Calculated properties

Task: estimate the DFT-r2SCAN result for Cr2SiO5 [P-1].
Answer: net magnetic moment μ 0.00 μ_B/atom

Q: What does r²SCAN+U give for Ba2Mn(AsO4)2 [P-1]?
A: The net magnetic moment μ is 0.00 μ_B/atom.

Task: estimate the DFT-HSE06 result for ordered FeS0.25Te0.75 [P4mm] ((001)-plane biaxial strain: +3%).
Answer: net magnetic moment μ 0.99 μ_B/atom

Task: estimate the r²SCAN+rVV10 result for CeNiBi2 [P4/nmm].
Answer: net magnetic moment μ 0.00 μ_B/atom

Task: estimate the DFT-r2SCAN result for MnRuIrGa [F-43m].
Answer: net magnetic moment μ 0.00 μ_B/atom

Task: estimate the DFT-r2SCAN result for Pu2O2Te [I4/mmm].
Answer: net magnetic moment μ 2.00 μ_B/atom

Task: estimate the DFT-HSE06 result for Be2AlAsSe2 [Cmc21].
Answer: net magnetic moment μ 0.00 μ_B/atom

Q: What does DFT-r2SCAN give for NdMnSi2 [Cmcm] (remark: 4f moments left out)?
A: The net magnetic moment μ is 0.00 μ_B/atom.
Experiment gives NdMnSi2 (Cmcm) a net moment of 1.02 μB/atom (extrapolated to infinite field, at 4.2 K, by magnetic measurements, on a polycrystal).

Q: What does DFT-r2SCAN give for Nb5W4Mn [P4/mmm]?
A: The net magnetic moment μ is 0.09 μ_B/atom.

Q: What does r²SCAN+U give for Na2SrV3O9 [P21/c]?
A: The net magnetic moment μ is 0.00 μ_B/atom.

Task: estimate the DFT-r2SCAN result for Sr29Ac2O32 [C2/m].
Answer: net magnetic moment μ 0.00 μ_B/atom

Q: What does r²SCAN0 give for TmAgTe2 [P-421m] (remark: 4f moments left out)?
A: The net magnetic moment μ is 0.00 μ_B/atom.

Q: What does rVV10 give for VSe2 [R3m]?
A: The net magnetic moment μ is 0.31 μ_B/atom.

Q: What does r²SCAN+rVV10 give for Ba2Ta4Se3S5 [Pm]?
A: The net magnetic moment μ is 0.00 μ_B/atom.

Q: What does DFT-r2SCAN give for VMnCoSi [F-43m]?
A: The net magnetic moment μ is 0.25 μ_B/atom.

Task: estimate the DFT-r2SCAN result for Sc3ZnN [Cmcm].
Answer: net magnetic moment μ 0.16 μ_B/atom

Task: estimate the DFT-PBEsol result for Fe2PtPd3Ir2 [Pmmm].
Answer: net magnetic moment μ 0.99 μ_B/atom

Task: estimate the r²SCAN+rVV10 result for MnVSe4 [P2/m].
Answer: net magnetic moment μ 0.69 μ_B/atom

Task: estimate the DFT-r2SCAN result for MoNi2Si2 [R-3m] (remark: the magnetic order is undecided).
Answer: net magnetic moment μ 0.05 μ_B/atom

Task: estimate the BLYP result for cobalt monoboride (CoB) [Pnma].
Answer: net magnetic moment μ 0.00 μ_B/atom

Q: What does DFT-r2SCAN give for V3MoRh6 [P21/m]?
A: The net magnetic moment μ is 0.00 μ_B/atom.

Q: What does DFT-r2SCAN give for Ca2Ni6As5 [I4/mmm]?
A: The net magnetic moment μ is 0.00 μ_B/atom.

Q: What does DFT-r2SCAN give for CrNiSi [Pnma]?
A: The net magnetic moment μ is 0.00 μ_B/atom.

Task: estimate the DFT-r2SCAN result for Cu10Co4MnSn5S20 [I-4].
Answer: net magnetic moment μ 0.00 μ_B/atom

Q: What does DFT-r2SCAN give for o-triiron boride?
A: The net magnetic moment μ is 1.79 μ_B/atom.

Q: What does r²SCAN+rVV10 give for DyNi2In [Pmma] (remark: 4f moments left out)?
A: The net magnetic moment μ is 0.00 μ_B/atom.

Q: What does r²SCAN+rVV10 give for BiGeNbSe6 [C2/c]?
A: The net magnetic moment μ is 0.00 μ_B/atom.

Task: estimate the r²SCAN+U result for BaMo2O3(PO4)(P2O7) [Cc].
Answer: net magnetic moment μ 0.05 μ_B/atom

Task: estimate the DFT-r2SCAN result for Ba2Ag3Al [Fmmm].
Answer: net magnetic moment μ 0.06 μ_B/atom

Task: estimate the r²SCAN+rVV10 result for C15 NbCo2 [Fd-3m].
Answer: net magnetic moment μ 1.10 μ_B/atom

Task: estimate the DFT-r2SCAN result for Cr2Rh9Ir [P4/mmm].
Answer: net magnetic moment μ 0.00 μ_B/atom

Task: estimate the HSEsol result for Ga2GeO5 [C2/m].
Answer: net magnetic moment μ 0.00 μ_B/atom